| formula | symmetry | case | experiment | functional | remark | result |
|---|---|---|---|---|---|---|
| Sc3AlO6 | Cmc21 | - | - | DFT (r2SCAN) | - | energy above the ground-state hull 73 meV/atom; E_coh 6.92 eV atom⁻¹; density 3.94 g/cc |
| Mg2Ti | P-3m1 | - | - | DFT (r2SCAN) | - | intensity reflection coefficient at 450 nm 76 %; intensity reflection coefficient at 550 nm 76 %; intensity reflection coefficient at 633 nm 80 %; intensity reflection coefficient at 650 nm 81 % |
| Fm-3m NaCl (100) on Fm-3m Rb2Se (110) | - | - | - | r2SCAN+rVV10 with HSE06 band edges | - | VBO (NaCl − Rb2Se) -3.03 eV; CBO (NaCl − Rb2Se) 1.02 eV |
| NaPr(SeO4)2 | P-1 | chlorine substituting for oxygen, site 2i at 0.27 0.8 0.98, in equilibrium with the phases into which the crystal would decompose | - | r2SCAN with HSE06 band edges | further charges may be stable | formation energy (EF = Eg/2) 2.37 eV |
| Tl4PaU3O12 | Im-3m | - | - | r2SCAN+U | - | volume 16 Å³/atom |
| Ag2CuIn | I4/mmm | on the lattice of Pd2CuIn | - | hybrid DFT (HSE06) | without LO-TO splitting | highest optical phonon frequency at Γ 211 cm⁻¹ |
| SiTe | Cm | - | - | r2SCAN with spin–orbit coupling | The undoped crystal's own electrons and holes change the coefficient by 10 μV/K or more up to 10¹⁸ per cm³ at 600 K and up to 10¹⁹ at 900 K, and the second set's often at heavier doping and lower temperature too. Those values, of which some even have their sign reversed, hang on the gap, and on giving electrons and holes the same relaxation time. r2SCAN usually makes a gap too narrow. HSE06 gives these bands a gap of 0.92 eV | intrinsic S at 600 K -101 uV/K; intrinsic S at 900 K -87 uV/K |
| Ca2Au9Bi | R-3m | - | - | DFT (r2SCAN) | - | Im ε_inter at ħω = 0.5 eV 56; Im ε_inter at ħω = 0.75 eV 40; Im ε_inter at ħω = 1 eV 41; Im ε_inter at ħω = 1.25 eV 50; Im ε_inter at ħω = 1.5 eV 30; Im ε_inter at ħω = 2 eV 18 |
| F-43m CdSe (110)/F-43m ZrCoBi (110) stack | - | - | - | r2SCAN+rVV10 | - | separation work 1.66 J/m^2; minimum atom–atom distance between film and substrate 2.40 Å; interface dipole Δ 0.48 eV |
| Ag2CdSnS4 | I-42m | silver monovacancy, in the growth that favours it most | - | r2SCAN+rVV10 with HSE06 band edges | - | E_form at the VBM (q = +1) 1.35 eV; E_form at the VBM (q = 0) 1.20 eV; E_form at the VBM (q = -1) 1.29 eV |
| KBiCl4 | C2/c | - | - | r2SCAN+rVV10 | - | principal EFG component Vzz at the K site 0.95 ×10²¹ V/m²; ηQ(K) 0.91; magnitude of CQ(K) 1.38 MHz; highest nuclear quadrupole resonance frequency of potassium 0.779 MHz; principal EFG component Vzz at the Bi site 7.49 ×10²¹ V/m²; ηQ(Bi) 0.53 |
| 4H-CdBr2 | - | nanosheet, 1 layer | - | rVV10 | - | energy of cleavage 0.3 J/m^2 |
| AuTi2S4 | Fd-3m | - | - | DFT (r2SCAN) | metallic, and in good metals electrons carry most of the heat | bulk-to-shear modulus ratio 3.57; longitudinal sound velocity vL 5.09 km s⁻¹; shear-wave speed cs 2.30 km s⁻¹; mean acoustic wave velocity 2.59 km s⁻¹; TD 288 K; minimum lattice thermal conductivity 0.75 W/mK |
| BaSr4Ti5O15 | P4/mmm | (101) slab | - | DFT (r2SCAN) | - | E_surf 1.3 J/m^2 |
| As2S3 | C2/m | - | As2S3 (phase not stated): smallest direct gap 2.8 eV (single crystal, absorption) | HSE12 | - | calculated direct band gap 1.801 eV |
| Fe12CoGe3 | Pm-3m | - | - | DFT (r2SCAN) | - | Im ε_inter at ħω = 0.5 eV 57; Im ε_inter at ħω = 0.75 eV 31; Im ε_inter at ħω = 1 eV 28; Im ε_inter at ħω = 1.25 eV 22; Im ε_inter at ħω = 1.5 eV 18; Im ε_inter at ħω = 2 eV 21 |
| zinc-blende AlAs | F-43m | +2% biaxial strain in the (111) plane, other dimensions held | unstrained AlAs (F-43m): electronic permittivity 8.16, refractive index 3.18 (near band-gap wavelength) | DFT (r2SCAN) | - | lowest q = 0 optical phonon frequency ν_opt (minus sign if imaginary) 338.9 cm⁻¹; average high-frequency dielectric constant 8.401; n_avg (long-wavelength limit, mean over directions) 2.898; birefringence n∥ − n⊥ relative to the optic axis -0.031 |
| BaSiO3 | R-3m | at 300 K | - | DFT (r2SCAN) | - | force from third-order IFCs as % of that from second-order IFCs at classical thermal displacements 12; 100 × τ_4ph⁻¹/τ_total⁻¹ for heat-carrying modes 6; percentage contribution of tunneling to thermal conductivity 15 |
| Mg3Co2Si | Fd-3m | - | - | DFT (r2SCAN) | - | principal EFG component Vzz at the Mg site -1.54 ×10²¹ V/m²; ηQ(Mg) 0.56; magnitude of CQ(Mg) 7.42 MHz; highest nuclear quadrupole resonance frequency of magnesium 2.11 MHz; principal EFG component Vzz at the Co site 0.73 ×10²¹ V/m²; ηQ(Co) 0.00 |
| Rb2LaNpSe4 | P2/m | - | - | r2SCAN+rVV10 | - | volume 33 Å³/atom |
| MgZnO2 | P3m1 | oxygen monovacancy, site 1a at 0 0 0.61 | - | r2SCAN with HSE06 band edges | further charges may be stable | PL FWHM (300 K, hole capture, initial charge 0) 0.59 eV |
| Ca4GeTe2S3 | C2 | -0.8% uniaxial strain along [100] | - | hybrid DFT (HSE06) | - | a 13.14 Å; b-axis length 6.067 Å; c-axis length 9.338 Å; density 3.647 g/cc; average distance from each atom to its closest neighbor 2.766 Å; minimum first-shell distance around S 2.395 Å |
| ScMgZrPd | P4mm | - | - | DFT (r2SCAN) | - | unscreened free-carrier plasma energy ħω_p 3.68 eV; minimum unscreened plasma energy over polarizations 3.62 eV; energy of the lowest-lying plasmon 13.37 eV; localized surface plasmon resonance quality factor −ε1/ε2 at 633 nm 0.44; fraction of incident sunlight absorbed by an opaque specimen 37 %; luminous transmittance of a 10 nm thick film 26 % |
| BiRuO3F2 | C2/c | - | - | DFT (r2SCAN) | - | largest altermagnetic band splitting 0.69 eV; average altermagnetic (AM) splitting of opposite-spin bands 0.168 eV; altermagnetic (AM) stabilisation energy ΔE = min(E_non-AM) − min(EAM) 15.1 meV per magnetic atom |